Q: What does r²SCAN give for M-terbium tantalate?
A: The electron m* at 2° relative to the c axis is 1.0 m_e, the electron effective mass at 2° from the normal to the bc plane is 1.8 m_e and the conduction-band effective mass along b is 1.9 m_e.

Measurements on C20H20F6O4PS12 (P-1) find a volume of 12.20 Å³/atom (293 K, diffraction).
Q: What does r2SCAN+rVV10 give for C20H20F6O4PS12 (space group No. 2)?
A: The volume per atom is 11.6 Å³ per atom.